[HSEsol] Sm-211 (BaSm2CuO5) (remark: 4f levels left out): computed least direct gap = 3.67 eV
[GW (G₀W₀@r²SCAN)] rutile GeO2 [P42/mnm]: computed least direct gap = 4.40 eV, quasiparticle weight at valence top = 0.79, quasiparticle weight at conduction bottom = 0.84, computed band gap with spin-orbit coupling = 4.40 eV, computed least direct gap with spin-orbit coupling = 4.40 eV [measured: band gap 4.68 eV (rutile, 10 K, optical absorption), band gap 4.68 eV (rutile)]